InTaSe2 (P-6m2)
functional: r2SCAN
V/N: 23.9 A^3/atom

monoclinic Ba₂Cm(BO₃)₂Cl (P2₁/m)
functional: r2SCAN
EFG Vzz (Cl): -1.45 ×10²¹ V/m²
EFG asymmetry (Cl): 0.70
Cl quadrupolar coupling constant CQ (absolute value): 2.87 MHz
max. NQR freq. (Cl): 1.55 MHz

monoclinic C₂₇H₁₈Br₂ (C2)
functional: r2SCAN+rVV10 shifted to the HSE06 gap
long-wavelength refractive index: 1.82
electronic dielectric constant: 3.32
589 nm refractive index: 1.88
Δn (long-wavelength limit): 0.158
Δn(589 nm): 0.185
Abbe number (νd): 17

MgVGe (P4/nmm)
functional: PBEsol
basal-plane ρλ: 13.45 10⁻¹⁶ Ω m²
ρλ along the c-axis: 110.5 10⁻¹⁶ Ω m²
Voigt-Reuss-Hill Poisson ratio ν_VRH: 0.271
polycrystalline P-wave velocity: 5.769 km s⁻¹
transverse elastic wave velocity in the polycrystal: 3.236 km s⁻¹
Debye temperature derived from elastic moduli: 422.1 K

Ba2LaInSe4 (P2/m)
functional: r2SCAN and r2SCAN+rVV10
static εr: 19.2

orthorhombic KMoO₂(AsO₄) (Pnma), temperature: 300 K
functional: r2SCAN
lattice heat conductivity: 1.7 W m⁻¹ K⁻¹
lattice thermal conductivity without isotope scattering: 1.7 W m⁻¹ K⁻¹
phonon thermal conductivity for a grain size of 100 nm: 1.5 W m⁻¹ K⁻¹
lattice thermal diffusivity: 0.75 mm²/s
constant-volume heat capacity: 2.21 MJ/(m³ K)
anharmonic phonon linewidth as a percentage of phonon frequency (weighted by heat capacity): 3.7

spinel Y₂MgTe₄
functional: r2SCAN+rVV10
G: 14.5 GPa
modulus of elasticity in tension: 39.3 GPa
Poisson's ratio: 0.35
crystallographic density Dx: 4.86 g/cc
incompressibility K: 44.8 GPa
universal anisotropic index: 0.59

tetragonal indium gallium aluminum phosphide InGaAlP₃ (I4mm)
functional: r2SCAN
formation energy from the elements: -0.17 eV atom⁻¹

monoclinic Mg₃PoSe₂ (Cc)
functional: r2SCAN+rVV10
formation energy from the elements: -1.19 eV atom⁻¹

tetragonal calcium gallium tin nitride Ca₂GaSnN₃ (P4/nmm)
functional: r2SCAN
V/N: 15.5 A^3/atom

trigonal bismuth magnesium telluride Bi₄MgTe₇ (P-3m1)
functional: r2SCAN+rVV10 shifted to the HSE06 gap
ordinary index no at 589 nm (E ⊥ c): 6.53
refractive index nc at 589 nm: 6.36

tetragonal Au₂CdSiTe₄ (I-42m)
functional: PET-OMAD-S (machine-learned potential)
elastic stiffness c44: 21.98 GPa
Voigt-Reuss-Hill Poisson ratio ν_VRH: 0.367
polycrystalline P-wave velocity: 3.260 km s⁻¹
transverse elastic wave velocity in the polycrystal: 1.495 km s⁻¹
Debye temperature derived from elastic moduli: 160.7 K

KLaTi2O6 (C2/c)
functional: r2SCAN
EFG Vzz (K): 2.08 ×10²¹ V/m²
EFG asymmetry (K): 0.29
K quadrupolar coupling constant CQ (absolute value): 3.04 MHz
max. NQR freq. (K): 1.54 MHz
EFG Vzz (La): -3.85 ×10²¹ V/m²
EFG asymmetry (La): 0.67

monoclinic silver copper zirconium selenide AgCuZrSe₃ (P2₁/m)
functional: HSE06
calculated smallest direct gap: 1.07 eV
calculated E_gap with SO coupling: 0.88 eV

trigonal NbWS₃Se (P3m1)
functional: LDA (VWN)
calculated VBM–CBM gap: 0.00 eV

trigonal rubidium copper manganese bromide Rb₃CuMn₂Br₉ (P-3m1)
functional: r2SCAN+U+rVV10
Bader partial charge averaged over Rb sites: 0.87 e
Bader partial charge averaged over Cu sites: 0.81 e
Bader partial charge averaged over Mn sites: 1.37 e
Bader partial charge averaged over Br sites: -0.68 e

monoclinic calcium gallium oxide CaGa₄O₇ (C2/c), +0.8% strain applied along the [100] axis
functional: MACE-MPA-0 (machine-learned potential)
V/N: 14.1 A^3/atom
measured: unstrained CaGa4O7 (C2/c): volume = 13.36 Å³/atom (diffraction)

P2/c GdTaO4(001) on Amm2 BaTiO3(010)
functional: r2SCAN+rVV10
interfacial work of separation: 1.70 J/m^2
minimum distance across the interface d_min: 2.11 Å
interface dipole: 0.86 eV

triclinic calcium niobium oxide Ca₂Nb₂O₇ (P-1)
functional: r2SCAN
calcium phonon band centre: 203 cm^-1
niobium phonon band centre: 272 cm^-1
oxygen phonon band centre: 421 cm^-1

tetragonal HfTaFe₂ intermetallic (P4/mmm)
functional: r2SCAN
CIELAB lightness L*: 77
redness (a*): 2
CIELAB b*: 0.00
colour coordinate C* (CIELAB): 2

orthorhombic Mg₂Ag₂Ga intermetallic (Cmc2₁)
functional: r2SCAN
intraband plasma frequency: 5.70 eV
rms Fermi velocity ⟨v_F²⟩^(1/2): 9.62 ×10⁵ m/s
bulk resistivity × electron mean free path: 15.8 ×10⁻¹⁶ Ω m²
lowest Drude plasma frequency: 4.64 eV
plasma frequency along the direction where it is highest: 6.96 eV
ρλ along the most favorable axis: 11.2 ×10⁻¹⁶ Ω m²

SrCaZr8(PO4)12 (P-1)
functional: r2SCAN
effective mass of electrons: 21.00 mₑ

cubic TiFeIrAl intermetallic (F-43m), point defect Ge_Al, under the most favorable growth conditions for the defect
functional: r2SCAN with HSE06 band edges
formation energy E_f of the defect with charge +1 for a Fermi level at the top of the valence band: 0.03 eV
formation energy E_f of the defect with charge 0 for a Fermi level at the top of the valence band: 1.65 eV

triclinic C₁₀H₁₀Cl₄CuN₂S (P-1)
functional: r2SCAN+rVV10
number of electrons in occupied 2p states per N atom: 3.1
mean energy of the filled nitrogen 2p states measured from the valence band edge: -7.05 eV
number of electrons in occupied 1s states per H atom: 0.6
mean energy of the filled hydrogen 1s states measured from the valence band edge: -6.76 eV
number of electrons in occupied 3d states per Cu atom: 9.3
mean energy of the filled copper 3d states measured from the valence band edge: -1.95 eV

rutile SnO2 (P42/mnm), +1.5% biaxial strain in the (100) plane, other dimensions held
functional: ωB97X
calculated direct gap Eg,dir: 7.391 eV
measured: unstrained SnO2 (rutile, P42/mnm): band gap = 3.6 eV (single crystal)

kröhnkite-type Na₂Mn(SO₄)₂·2H₂O
functional: r2SCAN+U
closest H–O contact distance: 0.98 Å
closest S–O contact distance: 1.46 Å
closest Mn–O contact distance: 2.14 Å
closest Na–O contact distance: 2.34 Å

triclinic Ba₁₃Au₂ intermetallic (P-1)
functional: r2SCAN
normalized volume derivative of the magnetic moment, (V/M)(dM/dV): 0.06
incompressibility K: 8.9 GPa

tetragonal Sr₂Ca₂Sb₂Te (I4/mmm)
functional: MACE-MPA-0 (machine-learned potential)
remark: without LO-TO splitting
highest phonon wavenumber at q = 0 (without LO–TO splitting): 317 cm^-1

MnCo2Ru (P4/mmm)
functional: r2SCAN
Re εr at 633 nm wavelength: 1.4
optical dielectric constant (imaginary part, 633 nm): 51

rhombohedral radium iridium fluoride RaIrF₆ (R-3m)
functional: HSE06
calculated smallest direct gap: 2.14 eV

TaNb2Sn (Ama2)
functional: r2SCAN
worst-axis resistivity scaling figure of merit ρ0 × λ: 12.5 ×10⁻¹⁶ Ω m²

Lu₃Ga₅O₁₂ garnet, point defect F_O, under the most favorable growth conditions for the defect
functional: r2SCAN with HSE06 band edges
remark: further charges may be stable
E_form (EF at midgap): -0.12 eV